Computed values

Formula & Space group & Case & measured & Method & Remark & Result \\
\hline
Fm-3m Cu(100) on I4/mmm SnF4(001) & - & - & - & r2SCAN+rVV10 with HSE06 band edges & this method failed a lab check: a barrier's change between two metals on one substrate & barrier height Φ_Bn -0.00753 eV; barrier height Φ_Bp 5.55 eV \\
β-Gd2Mo3O12 & P-42_1m & - & - & DFT-r2SCAN & - & calculated energy band gap 4.03 eV \\
CaGeSeO6 & P312 & - & - & DFT-r2SCAN & - & rms vibrational amplitude of calcium in the c direction at 298 K 0.071 Å; rms displacement of Ca perpendicular to c at 298 K 0.084 Å; rms vibrational amplitude of germanium in the c direction at 298 K 0.075 Å; rms displacement of Ge perpendicular to c at 298 K 0.057 Å; rms vibrational amplitude of selenium in the c direction at 298 K 0.068 Å; rms displacement of Se perpendicular to c at 298 K 0.055 Å \\
RbNb(AsO4)2 & C2/m & - & - & DFT-r2SCAN & - & elastic stiffness C46 -9.1 GPa \\
ordered KNa0.5Li0.5ZnSe2 & C222 & - & - & evGW0@PBEsol & - & calculated energy band gap 2.79 eV \\
CeCuNpS4 & P21/m & - & - & DFT-r2SCAN & - & volume per atom 21.0 A^3/atom \\
Sr2TaVO6 & I4/m & - & - & r2SCAN+U & - & maximum magnetic moment on an individual atom 1.47 μB; spontaneous magnetization 0.00 T; ferromagnetic stabilization energy relative to the lowest competing magnetic order -32 meV per magnetic atom \\
Bi3AsTe6 & R3m & - & - & r2SCAN+rVV10 & - & calculated E_g (direct) 0.47 eV; calculated band gap with SOC 0.00 eV \\
Ca7HgO8 (100) & Fm-3m & - & - & DFT-r2SCAN & - & surface formation energy 0.75 J m⁻² \\
Pt2Cu3 & R-3m & -1.2% biaxial strain in the (0001) plane & - & MEAM (force field) & - & wavenumber of the lowest-lying optical phonon at the Brillouin zone centre (negative if imaginary) 40.45 cm⁻¹ \\
ordered Ta2.5Nb0.5N5 & Amm2 & - & - & PET-OMat-S (machine-learned potential) & - & G_H 97.43 GPa; Hill-averaged Young's modulus 256.2 GPa; max. Γ phonon freq. (computed cell) 864.1 cm⁻¹; ΔH_mix relative to Ta3N5 (Cmcm) and Nb3N5 (Cmcm) 2.340 meV per atom; isotropic Poisson ratio (VRH) 0.315; polycrystalline P-wave velocity 6.315 km/s \\
Sc4GeBiSe2 & P2/m & - & - & DFT-r2SCAN & - & unscreened plasma frequency 3.42 eV; v_F,rms 5.76 ×10⁵ m/s; interconnect figure of merit ρλ 24.6 ×10⁻¹⁶ Ω m²; plasma frequency along the direction where it is lowest 3.15 eV; largest principal value of ω_p 3.61 eV; resistivity–mean free path product along the best axis 22.7 ×10⁻¹⁶ Ω m² \\
PuOs2Ge2 & I4/mmm & - & - & DFT (LDA) & - & ΔE_f -0.23 eV atom⁻¹ \\
CaV2O6 & C2/m & - & a = 10.049, b = 3.671, c = 7.033 Å (powder XRD, on the paper's own axes) & DFT-r2SCAN & - & lattice parameter along the a axis 10.14 Å; unit cell dimension b 3.636 Å; length of lattice vector c 7.133 Å; mass per unit volume 3.089 g/cm³; average distance from each atom to its closest neighbor 1.774 Å; angle β between the conventional lattice vectors a and c 103.4 ° \\
La2Mg4NiCu & Amm2 & - & - & DFT-r2SCAN & - & ρ (I ∥ a) at 300 K 49 uOhm cm; 300 K resistivity in the b direction 30 uOhm cm; ρ (I ∥ c) at 300 K 71 uOhm cm \\
RuAl2 & Fddd & +1.2% uniaxial strain along [010] & - & AM05 & - & volume per atom 13.8 A^3/atom \\
La4BiTe2Se & P2/m & - & - & r2SCAN+rVV10 & - & DOS(E_F) (with SOC) 0.52 per eV per atom \\
β-cristobalite SiO2 & I-42d & -2.4% biaxial strain in the (100) plane & - & DFT (LDA) & - & ΔE vs. the undeformed cell 5.030 meV per atom; mean in-plane stress σ_∥ (positive = tensile) -2.669 GPa \\
LaGaP & C2/m & - & - & r2SCAN+rVV10 & - & EFG V_zz (La) 6.67 ×10²¹ V/m²; EFG asymmetry parameter η at the La site 0.05; size of the La NMR quadrupolar coupling C_Q 33.2 MHz; position of the highest-frequency peak in the lanthanum NQR spectrum 7.11 MHz; EFG V_zz (Ga) -9.04 ×10²¹ V/m²; EFG asymmetry parameter η at the Ga site 0.34 \\
BaSn2S4 (101) & Pnma & outermost layer half a layer of Sn, subsurface 2 S & - & r2SCAN+rVV10 & - & azimuthally averaged tensile surface stress 0.2 N/m \\
V10CuAg & C2/m & - & - & DFT-r2SCAN & - & volume per atom 13.4 A^3/atom \\
Gd2TiO5 & Pnma & - & - & DFT-r2SCAN & - & elastic stiffness C44 77.5 GPa; elastic stiffness C55 43.6 GPa; elastic stiffness C66 69.7 GPa \\
CsErZnSe3 & Cmcm & Cs on the Er site (Cs_Er) & - & r2SCAN+rVV10 with HSE06 band edges & further charges may be stable & ZPL of the conduction-band-to-defect transition (initial charge state -1) 1.81 eV; relaxation energy E_rel (electron capture, initial charge -1) 0.63 eV; ⟨ħω⟩ (e⁻ capture, initial q = -1) 16 meV; HR factor S, lower limit (e⁻ capture, charge state -1) 38.5; classical CC-diagram barrier to nonradiative electron trapping by a defect of charge -1 0.54 eV; luminescence band maximum for radiative capture of an electron by the defect with charge -1 1.17 eV \\
BaAlInPo4 & P4_222 & - & - & DFT-HSE06 & doubtful: it includes the strain energy of another functional's geometry & energy relative to the ordered I222 structure 2.831 meV per atom \\
Ca2HfNbSe6 & P4/mmm & on the lattice of Sr2HfNbSe6 & - & DFT-r2SCAN & - & R(589 nm) 44.37 %; index of refraction n for 589 nm light 2.652; 589 nm extinction coefficient 2.394; index of refraction n for 193 nm light 1.897; 193 nm extinction coefficient 1.351 \\
RhIr5Ga6 & Cmmm & - & - & DFT-r2SCAN & - & Ga 4p orbital occupancy per atom 2.1; band center ε_4p − E_F of occupied Ga states -5.63 eV \\
amorphous arsenic-tellurium-selenium (9 at.% As, 40 at.% Te and 51 at.% Se) & - & - & - & r2SCAN+rVV10 & a learned potential made the glass & harmonic c_V at 100 K 0.199 J/g·K; harmonic c_V at 150 K 0.225 J/g·K; harmonic c_V at 200 K 0.237 J/g·K; harmonic c_V at 250 K 0.242 J/g·K; harmonic c_V at 300 K 0.246 J/g·K; harmonic c_V at 400 K 0.249 J/g·K \\
La3Ru2Al3 & C2/m & - & - & DFT-r2SCAN & - & EFG V_zz (Ru) 19.2 ×10²¹ V/m²; EFG asymmetry parameter η at the Ru site 0.70; size of the Ru NMR quadrupolar coupling C_Q 213 MHz; position of the highest-frequency peak in the ruthenium NQR spectrum 59.3 MHz \\
1T'-MoTe2 & - & valence-band holes & - & r2SCAN+SOC & The undoped crystal's own electrons and holes change the coefficient by 10 μV/K or more up to 10²⁰ per cm³ at 300 K, up to 10²¹ at 600 K and up to 10²¹ at 900 K, and the second set's often at heavier doping and lower temperature too. Those values, of which some even have their sign reversed, hang on the overlap, and on giving electrons and holes the same relaxation time. r2SCAN can close a real gap. HSE06 gives these bands no gap & maximum power factor divided by relaxation time at 300 K 10 ×10¹⁰ W/(m K² s); maximum power factor divided by relaxation time at 600 K 17 ×10¹⁰ W/(m K² s); maximum power factor divided by relaxation time at 900 K 16 ×10¹⁰ W/(m K² s) \\
Li4Y3VO8 & C2 & - & - & r2SCAN+U & - & mean Bader charge on lithium atoms 0.90 e; mean Bader charge on yttrium atoms 2.16 e; mean Bader charge on vanadium atoms 1.94 e; mean Bader charge on oxygen atoms -1.50 e \\
TiCo6Sn6 (10-11) & P6/mmm & 12.0 Å film & - & DFT-PBEsol & - & total magnetic moment per atom 0.07 μ_B/atom \\
K2RuCl6 & C2/m & 99Ru Mössbauer spectrum & - & r2SCAN+rVV10 & - & isomeric shift of ruthenium referred to Ru metal -0.37 mm/s; Ru quadrupole coupling constant 1.53 mm/s; EFG V_zz (Ru) 19.7 ×10²¹ V/m²; EFG asymmetry parameter η at the Ru site 0.11 \\